Simulation summary

* hafnia [Pmn21, #31]: HSE06 with spin-orbit coupling spin splitting at the conduction edge in HSE06 124 meV, band gap with spin-orbit coupling in HSE06 5.44 eV, spin splitting at the valence edge in HSE06 1 meV, linear coefficient of the valence edge's spin splitting in HSE06 0.03 eV Å, excess of the least direct gap over the band gap with spin-orbit coupling in HSE06 0.27 eV, valley splitting of the valence edge in HSE06 0.000 meV [expt.: HfO2 (phase not stated): band gap = 6.0 eV (gate oxide)]
* Pbcn W2C(101) on Fm-3m K2SnCl6(111): r2SCAN+rVV10 shortest distance across 2.45 Å, interface dipole 0.21 eV
* Li12AgTi5Si6O29 [Cmm2, #35]: r2SCAN meta-GGA volume 10.4 Å³ per atom
* Ca2PdF6 [P42/mnm, #136]: HSE06 hybrid DFT calculated band gap 4.28 eV
* TaPd9Sb2 [P4/mmm]: r2SCAN meta-GGA colour CIELAB (L*) 82, colour CIELAB (a*) 0.00, colour CIELAB (b*) 6, colour CIELAB (C*) 6
* CaNiGa2 [Cmcm, #63]: r2SCAN+DMFT at 600 K with a fixed double counting, paramagnetic paramagnet's gap by DMFT 0.0 eV, mass enhancement by DMFT 1.09, largest instantaneous local moment along one axis by DMFT 0.95 μB, paramagnet's largest lasting local moment along one axis by DMFT 0.03 μB
* ordered FeAs0.5P1.5 [Pm, #6]: r2SCAN meta-GGA (remark: signs depend on the cell's orientation) ions' part of the Pockels coefficient (r11) -0.35 pm/V, ions' part of the Pockels coefficient (r21) -0.46 pm/V, ions' part of the Pockels coefficient (r31) -0.35 pm/V, ions' part of the Pockels coefficient (r13) -0.26 pm/V, ions' part of the Pockels coefficient (r33) -0.26 pm/V, ions' part of the Pockels coefficient (r62) -0.17 pm/V
* TiNiPtGa [I-4m2, #119]: r2SCAN meta-GGA sizes of spin moments (with spin-orbit coupling, Ti) 0.23 μB, sizes of spin moments (with spin-orbit coupling, Ni) 0.62 μB, net spin moment (with spin-orbit coupling) 1.01 μB per formula unit
* Ba5Ta4O15 [P-3m1]: HSEsol volume 13.9 Å³ per atom [expt.: volume = 14.23 Å³/atom (diffraction)]
* ScAl2C2 [P-3m1], spin-orbit: if heavy: r2SCAN meta-GGA phonon-limited resistivity at 300 K along the best direction in r2SCAN, with any correction for spin-orbit coupling 13.29 μΩ cm, ratio of the highest to the lowest resistivity by direction in r2SCAN, with any correction for spin-orbit coupling 17.66, phonon-limited resistivity at 77 K by Ziman's formula in r2SCAN, with any correction for spin-orbit coupling 1.64 μΩ cm, rise of the phonon-limited resistivity with temperature at 300 K in r2SCAN, with any correction for spin-orbit coupling 0.431 % per K, Drude lifetime of the electrons at 300 K in r2SCAN, with any correction for spin-orbit coupling 11.0 fs, plasma energy in r2SCAN 4.79 eV
* EuGa2As2O7 [R32]: r2SCAN+U mean spins with what they induce (Eu) 6.99 μB
* Tl2PbIn2Cl6 [C2/m, #12]: r2SCAN+rVV10 electrons per atom (filled shells, Tl 6s) 1.9, band centre from the valence band top (filled shells, Tl 6s) -4.15 eV, electrons per atom (filled shells, Tl 6p) 0.7, electrons per atom (filled shells, Pb 6s) 2.0, band centre from the valence band top (filled shells, Pb 6s) -7.01 eV, electrons per atom (filled shells, Pb 6p) 1.2
* Ra2CmO4 [Pbam]: r2SCAN meta-GGA distance to the next valence band of its spin 0.00 eV
* LaNiCd [P-62m, #189]: r2SCAN meta-GGA bulk modulus 72 GPa
* Ga4BAs5 [I-4m2, #119], uniaxially strained by +2% along [100]: GFN1-xTB (tight binding) lowest optical phonon at the zone centre (negative if imaginary) 43.77 cm⁻¹
* NiAl2O4 [Cm]: r2SCAN+U hole mass (along b) 16 m_e, hole mass (along a) 43 m_e